First-principles data

Crystal  Symmetry  Case  Method  Remark  Result  experimental value
RhNi3  P63/mmc  -  PBEsol+SOC  -  magnetic moment 0.75 Bohr magnetons per atom  -
a-Ta$_{0.45}$Nb$_{0.31}$Hf$_{0.18}$Al$_{0.06}$O$_{2.35}$  -  -  r²SCAN+rVV10  a learned potential made the glass  material density 6.583 g/cm^3; Young's modulus 93.357 GPa; mean coordination of the cations 5.699; mean bond length ⟨d⟩ 1.985 Å; energy of formation -3.088 eV per atom  -
La6As5  C2/m  -  r²SCAN+rVV10  -  shear modulus G 34.5 GPa; Young's modulus 86.3 GPa; Poisson ratio 0.25; D$_{calc}$ 5.79 g/cm^3; bulk modulus 57.7 GPa; universal anisotropic index 1.0  -
Mn$_5$O$_9$F  P1  calculated at 600 K  r²SCAN+U+rVV10  -  a-axis lattice thermal conductivity of a single 100 nm grain 3.0 W m-1 K-1; grain-interior phonon thermal conductivity parallel to b at 100 nm grain size 17 W m-1 K-1; κ$_L$ ∥ c (within one 100 nm grain) 16 W m-1 K-1  -
Ca-Ir-Al compound CaIr$_2$Al$_2$  P4/nmm  -  DFT-r2SCAN  -  electronic density of states at the Fermi level N(E$_F$) 0.32 per eV per atom  -
Zr-In compound Zr$_2$In$_3$  P4/m  -  DFT-r2SCAN  -  shear modulus G 54.5 GPa; Young's modulus 137 GPa; Poisson ratio 0.26; D$_{calc}$ 7.90 g/cm^3; bulk modulus 93.6 GPa; universal anisotropic index 0.36  -
Ga$_2$CuAsTe$_2$  I$\bar{4}$m2  -  r²SCAN+rVV10 and r²SCAN  -  elastic modulus c$_{11}$ 113 GPa; elastic modulus c$_{12}$ 27.2 GPa; elastic modulus c$_{13}$ 48.4 GPa; elastic modulus c$_{33}$ 92.8 GPa; elastic modulus c$_{44}$ 42.5 GPa; elastic modulus c$_{66}$ 22.0 GPa  -
ZrNi$_4$B$_4$ (zirconium nickel boride)  P4$_2$/nmc  -  DFT-r2SCAN  -  n(Zr 4d) per atom summed over filled states 2.9; Zr 4d-band center vs. E$_F$ (occupied states) -3.18 eV; n(Ni 3d) per atom summed over filled states 8.7; Ni 3d-band center vs. E$_F$ (occupied states) -2.91 eV; n(B 2p) per atom summed over filled states 2.7; B 2p-band center vs. E$_F$ (occupied states) -4.90 eV  -
TlMnZrF7  Cmcm  -  r²SCAN+U  -  mean atoms-in-molecules (AIM) charge on Tl 0.92 e; mean atoms-in-molecules (AIM) charge on Mn 1.69 e; mean atoms-in-molecules (AIM) charge on Zr 2.88 e; mean atoms-in-molecules (AIM) charge on F -0.78 e  -
CaMgGe  P4/nmm  -  DFT-PBEsol  -  lowest optical-branch frequency at the BZ center (negative for an imaginary mode) 107.0 1/cm  -
monoclinic Cu$_2$SnS$_3$(010) on a cubic InAs(110) substrate  -  -  r²SCAN+rVV10 with HSE06 band edges  -  band offset VBM(Cu$_2$SnS$_3$) − VBM(InAs) 0.30 eV; band offset CBM(Cu$_2$SnS$_3$) − CBM(InAs) 0.62 eV  -
CsAg$_2$NbCl$_8$ (cesium silver niobium chloride)  P$\bar{1}$  -  r²SCAN+rVV10  -  shortest Nb–Cl distance 2.35 Å; shortest Ag–Cl distance 2.50 Å; shortest Cs–Cl distance 3.52 Å  -
W-Ru-Ir compound WRu$_2$Ir  Ama2  -  MACE-MPA-0 (machine-learned potential)  -  lowest optical-branch frequency at the BZ center (negative for an imaginary mode) 102.0 1/cm  -
BiCeOS$_2$  P4/nmm  -  r²SCAN+rVV10  -  DOS(E$_F$) (with SOC) 0.72 per eV per atom  -
CdSnP$_{14}$ (cadmium tin phosphide)  Pnma  -  DFT-r2SCAN  -  conduction-band effective mass 1.20 mₑ  -
SrIn$_2$O$_4$ (strontium indium oxide)  Ama2  (001) in-plane biaxial strain of +1.5%  PET-OMAD-S+D3(BJ) (machine-learned potential)  -  V/N 17.3 Å^3/atom  unstrained SrIn2O4 (Pnma): volume 13.10 Å³/atom (diffraction)
Y4Mg3Pt  P4/mmm  -  DFT-r2SCAN  -  calculated E$_g$^SOC 0.00 eV  -
amorphous Al2O3  -  interstitial B, mean over sites  DFT-HSE06  this method missed its lab check; a learned potential made the glass  unrelaxed charge transition level from E$_{VBM}$, +2 → +3 in the +2 geometry 0.70 eV; vertical trap depth below the conduction band edge for q = +2 → +3 4.76 eV; unrelaxed charge transition level from E$_{VBM}$, +1 → +2 in the +1 geometry 0.23 eV; vertical trap depth below the conduction band edge for q = +1 → +2 5.26 eV  -
KCuSe (potassium copper selenide)  P6$_3$/mmc  -  r²SCAN shifted to the HSE06 gap  -  calculated absorption threshold measured from the band-gap energy 0.00 eV; direct-transition absorption onset at α = 10 × 10⁴ cm⁻¹ 2.35 eV; coefficient of direct absorption for 589 nm light 7.2 per μm; theoretical maximum power conversion efficiency of a 0.5 μm thick solar cell from direct absorption 33.1 %  -
SrPdWO$_6$ (strontium palladium tungsten oxide)  P312  -  DFT-r2SCAN  -  averaged Sr self-IFC 92 N/m; averaged Pd self-IFC 582 N/m; averaged W self-IFC 526 N/m; averaged O self-IFC 226 N/m  -
ZnS (zinc sulfide)  P6$_3$mc  (0001) in-plane biaxial strain of +1%  DFT-r2SCAN  -  lowest optical-branch frequency at the BZ center (negative for an imaginary mode) 18.09 1/cm; mean high-frequency relative permittivity 5.426; directionally averaged long-wavelength refractive index 2.329; birefringence Δn (n$_e$ − n$_o$) -0.013  unstrained ZnS (phase not stated): electronic permittivity 5.14 (298 K); unstrained ZnS (sphalerite, F-43m): refractive index 2.35 (at 589 nm); unstrained ZnS (wurtzite, P63mc): size of the birefringence 0.02
delta-Gd$_2$Si$_2$O$_7$  Pnma  -  DFT-r2SCAN  -  magnetic moment 0.00 Bohr magnetons per atom  -
a-Sn$_{0.07}$Ge$_{0.25}$Se$_{0.41}$S$_{0.27}$  -  -  r²SCAN with HSE06's shift  a learned potential made the glass  n (λ = 1550 nm) 2.398  -
Ta$_2$MnSi$_3$ (tantalum manganese silicide)  P6$_3$/mmc  -  DFT-r2SCAN  -  magnetic moment at the Mn site 1.11 μ_B  -